Computed values

| formula | space group | system | method | remark | result | lab value |
|---|---|---|---|---|---|---|
| La5Si2B8 | P4/mbm, No. 127 | - | r2SCAN | - | unscreened Drude plasma energy 2.46 eV; lowest principal unscreened plasma frequency 0.99 eV; lowest bulk plasmon energy 14.53 eV; solar energy absorption of an opaque layer 52 %; light transmittance τ_v of a 10 nm layer 30 %; energy width ΔE of the hyperbolic window 0.00 eV | - |
| stannite Cu2CdSiTe4 | I-42m, No. 121 | copper diffusion via vacancies, ion charge: 1, path: the easiest | HSE06 on a learned potential's paths | - | migration barrier 0.83 eV | - |
| Ca3Pt2Ge4 | C2/m, No. 12 | - | r2SCAN | - | compression modulus 71 GPa | - |
| MgZrRhIr | F-43m, No. 216 | - | r2SCAN | - | zirconium 4d occupation number per atom 3.0; DOS-weighted average of E − E_F over occupied Zr 4d states -3.26 eV; rhodium 4d occupation number per atom 8.5; DOS-weighted average of E − E_F over occupied Rh 4d states -2.93 eV; iridium 5d occupation number per atom 8.2; DOS-weighted average of E − E_F over occupied Ir 5d states -3.09 eV | - |
| L12 TiPd3 | Pm-3m | - | r2SCAN | - | ΔE_f -0.6 eV/atom | TiPd3 (P63/mmc): formation enthalpy -260 kJ/mol, or -0.6737 eV/atom (powder, direct synthesis calorimetry) |
| Ni3PdGe4 | Pm, No. 6 | - | r2SCAN | - | minimum nickel–germanium bond distance d_min 2.30 Å; minimum palladium–germanium bond distance d_min 2.42 Å | - |
| Ru2NiAl | P4/mmm | - | PBEsol | - | θ_D from the mean sound velocity 509.6 K | - |
| Sr7Al2Se9 | P312, No. 149 | - | r²SCAN+rVV10 | - | D_calc 4.12 g/cm³; formation energy with respect to competing phases 85 meV per atom; cohesive energy (E_coh) 4.49 eV/atom | - |
| ordered In0.8Ga0.2P0.4Sb0.6 | R3m, No. 160 | +2% biaxial strain in the (0001) plane | PBEsol | - | energy difference ΔE with respect to the unstrained lattice 7.540 meV per atom; average in-plane normal stress (+ tensile, − compressive) 1.983 GPa | - |
| CoSn4 | P3121, No. 152 | - | r2SCAN | - | density of states at the Fermi energy 0.34 per eV per atom | - |
| TiRuCo2Si5 | P3m1, No. 156 | - | MS2 | doubtful: it includes the strain energy of another functional's geometry | ΔE_f -0.3 eV/atom | - |
| Ca2AgGa3 | Cm | - | r2SCAN | - | imaginary part of the interband dielectric function at 3 eV 12; imaginary part of the interband dielectric function at 5 eV 4.8 | - |
| RbInNpCl6 | P42nm, No. 102 | - | r²SCAN+U | - | zz component of the Rb electric-field-gradient tensor in its principal axis system 0.72 ×10²¹ V/m²; η of the EFG at Rb 0.34; magnitude of the Rb quadrupole coupling constant 2.31 MHz; highest Rb NQR frequency 1.18 MHz; zz component of the In electric-field-gradient tensor in its principal axis system -1.27 ×10²¹ V/m²; η of the EFG at In 0.20 | - |
| ordered Cd0.2Zn0.8Se0.8S0.2 | Imm2, No. 44 | - | r2SCAN | without LO-TO splitting | maximum zone-center phonon frequency (no LO-TO splitting) 313 1/cm | - |
| AuSiAs | R3m, No. 160 | - | optB88-vdW | without LO-TO splitting | maximum zone-center phonon frequency (no LO-TO splitting) 472 1/cm | - |
| PuBrF | P4/nmm, No. 129 | - | r2SCAN | - | calculated band gap 0.0 eV | - |